Task: estimate the HSE06 hybrid DFT result for Ge<sub>5</sub>C<sub>3</sub> in Cm.
Answer: bulk modulus 128 GPa

Experiment gives NaSn2As2 (R-3m) a volume of 25.55 Å³/atom (diffraction).
Q: What does r2SCAN meta-GGA give for NaSn<sub>2</sub>As<sub>2</sub> in R-3m?
A: The volume is 26.0 Å^3/atom.

Task: estimate the r²SCAN+rVV10 result for a neutral Ga vacancy (5-fold site) in Y2Ni4Ga3Si in P-4m2 (30-atom cell, from the pure elements).
Answer: E<sub>form</sub> 2.64 eV

Task: estimate the rVV10 result for GaCl<sub>2</sub>I in C2/m (external pressure of 4.5 GPa).
Answer: volume 26.7 Å^3/atom

Q: What does r2SCAN meta-GGA give for a neutral Fe vacancy in Fe4Ni5 in I4/mmm (Fe-rich)?
A: The E<sub>form</sub> is 1.54 eV.

Task: estimate the r2SCAN meta-GGA result for Si(111)/TiSi(001) heterointerface with Sb atoms occupying Si sites (1.95×10¹⁴ atoms/cm²) (remark: the Fermi level reaches a band edge; an idealized interface; this method failed its lab check).
Answer: ΔΦ<sub>Bn</sub> (doped − undoped) -0.23 eV

Q: What does r2SCAN meta-GGA give for Heusler ScPt<sub>2</sub>Al?
A: The volume is 16.0 Å^3/atom.

Task: estimate the r2SCAN meta-GGA result for BeS (beryllium sulphide) in P6<sub>3</sub>mc.
Answer: c<sub>v</sub> at 298 K 0.877 J g⁻¹ K⁻¹

Task: estimate the r2SCAN meta-GGA result for Mg6GaSn5 in P2/m.
Answer: number of electrons in occupied 5p states per Sn atom 3.3 and occupied Sn 5p band centre relative to E<sub>F</sub> -3.08 eV

Q: What does r²SCAN+rVV10 give for the 2D heterostructure HfSSe/MoSe<sub>2</sub>?
A: The interfacial binding energy (E<sub>b</sub>) is 15.57 meV Å⁻², the vertical distance between the layers is 3.509 Å and the interfacial dipole shift is 0.048 eV.

Q: What does r²SCAN+rVV10 give for K<sub>6</sub>HgS<sub>4</sub> in P6<sub>3</sub>mc?
A: The K/μ is 2.37, the speed of longitudinal sound waves is 3.69 km/s, the transverse acoustic velocity is 1.92 km/s, the average acoustic velocity is 2.15 km/s, the Debye temperature θ<sub>D</sub> is 207 K and the minimum lattice thermal conductivity κ<sub>min</sub> is 0.44 W/(m·K).

Q: What does r²SCAN with HSE06 band edges give for the Er<sub>Dy</sub> defect in Ba<sub>2</sub>DySbO<sub>6</sub> in Fm-3m (in the growth environment that most promotes this defect) (remark: further charges may be stable)?
A: The defect formation energy of the 0 charge state for E<sub>F</sub> at the valence band edge is 0.03 eV.